Computed values

Mg1 N2 Zr1 (#141) (at a temperature of 300 K) was studied in r2SCAN, where its ω at 50% κph accumulation equals 79 1/cm and its ω at 90% κph accumulation equals 322 1/cm.
Within LDA, K2 O4 P1 Tl1 (#44) (remark: doubtful: it includes the strain energy of another functional's geometry) is found to have an E_f of -2.22 eV/atom.
Within PET-OMat-S (machine-learned potential), Co1 Nb1 Pt1 Ru1 (#47) (biaxial ε∥ = -1.5%, (001) plane) is found to have a volume of 14.1 Å3/atom.
Within r2SCAN, La4 N1 Zn2 (#12) (remark: metallic, and in good metals electrons carry most of the heat) is found to have a bulk/shear modulus ratio of 2.64, a longitudinal acoustic velocity of 3.34 km s⁻¹, a vt of 1.67 km s⁻¹, a Debye sound velocity vD of 1.88 km s⁻¹, a Debye temperature (ΘD) of 188 K and a lower limit of lattice thermal conductivity of 0.42 W/(m K).
Rb3Ta(O2)4 (rubidium tetraperoxotantalate) (#121) was studied in r2SCAN (remark: signs depend on the cell's orientation), where its piezoelectric strain constant d14 equals -8.9 pC/N and its piezoelectric strain constant d36 equals -26.7 pC/N.
Within r2SCAN+rVV10, a fcc Pt(111)/cubic La(111) junction is found to have an ideal work of separation (W_sep) of 4.45 J/m², a minimum distance across the interface d_min of 2.63 Å and a V_CPD of 2.39 eV.
Sr5ZnGa6S15 (Ama2) was studied in r2SCAN, where its E_f equals -1.48 eV/atom.
Ca1 Mo1 O6 V1 (#9) was studied in r2SCAN+U, where its energy above the convex hull equals 93 meV/atom and its D_calc equals 4.17 g/cm3.
Au2 Cu1 Ga3 Sn3 Zr3 (#2) (biaxial ε∥ = -2%, (010) plane) was studied in HISS, where its calculated bandgap energy equals 0.00 eV.
Al1 C1 Cr1 Fe2 (#123) was studied in r2SCAN, where its ħω_p equals 2.73 eV, its root-mean-square Fermi velocity equals 2.57 ×10⁵ m/s, its resistivity–mean free path product (ρλ) equals 18.0 ×10⁻¹⁶ Ω m², its plasma frequency along the direction where it is lowest equals 2.64 eV, its maximum plasma energy ħω_p equals 2.89 eV and its product of resistivity and electron mean free path along the most favourable axis equals 14.5 ×10⁻¹⁶ Ω m².
Within r2SCAN, a neutral vacant barium site (VBa) in Au5 Ba1 (#191) (in the barium-rich limit) is found to have an unrelaxed E_form of 3.49 eV.
Within r2SCAN+rVV10, a half-Heusler LiZnP(110)/monoclinic AlWO4(20-1) junction is found to have an ideal work of separation (W_sep) of 0.674 J/m², a minimum distance across the interface d_min of 1.69 Å and an interface dipole of -1.49 eV.
chalcopyrite silver indium telluride was studied in r2SCAN+rVV10, where its principal component of the electric field gradient at the tellurium site equals -25.5 ×10²¹ V/m² and its asymmetry parameter η of the Te EFG tensor equals 0.70.
In3 Zr2 (#83) was studied in r2SCAN, where its principal component of the electric field gradient at the zirconium site equals -4.92 ×10²¹ V/m², its asymmetry parameter η of the Zr EFG tensor equals 0.83, its magnitude of the Zr quadrupole coupling constant equals 21.0 MHz and its highest-frequency Zr NQR line equals 5.70 MHz.
Within r2SCAN, Ba1 Mg2 O7 Si2 (#15) is found to have a compression modulus of 69 GPa.
Within r2SCAN, AgBi2CuO2S2 (P-4m2) (remark: signs depend on the cell's orientation) is found to have a second harmonic generation (SHG) coefficient d31 of 9.33 pm/V.
Ag1 Pt1 Ti4 (#65) was studied in HSE06 (remark: doubtful: it relaxed to a cell whose proportions differ from the given one's by over 8%), where its lowest zone-centre optic mode frequency (negative when imaginary) equals 36.04 1/cm.
YMgNi4 (F-43m) was studied in r2SCAN, where its volume equals 13.9 Å3/atom.
CsCl-type IrGa (Pm-3m) was studied in PBEsol+SOC, where its bulk resistivity at room temperature equals 12.0 μΩ-cm.
Within r2SCAN, Li1 Na3 Pa2 S6 (#12) is found to have an average net Bader charge per Na atom of 0.87 e, an average net Bader charge per Li atom of 0.92 e, an average net Bader charge per Pa atom of 2.24 e and an average net Bader charge per S atom of -1.33 e.
Nitrogen replacing oxygen (NO) in Ba1 F4 Ge1 O1 (#57) was studied in r2SCAN with HSE06 band edges, where its ε(+1/0) − Ev equals 0.68 eV, its Ec − ε(+1/0) equals 5.60 eV, its ε(0/−1) − Ev equals 3.12 eV and its Ec − ε(0/−1) equals 3.16 eV.
In3 Pm2 Pr1 Te6 (#12) was studied in HSE06 (remark: 4f levels left out), where its calculated bandgap energy equals 0.12 eV.
the a-Al2O3–Mo3Ta interface was studied in r2SCAN (remark: a learned potential made the glass), where its work function of the separated electrode equals 3.958 eV and its work of separation W_sep without relaxation equals 2.399 J/m².
Within HSE06, Ba3 O1 Si1 (#62) is found to have a calculated bandgap energy of 0.67 eV. Experiment gives it a band gap of 0.62 eV (orthorhombic inverse perovskite, ceramic, 300 K, diffuse reflectance).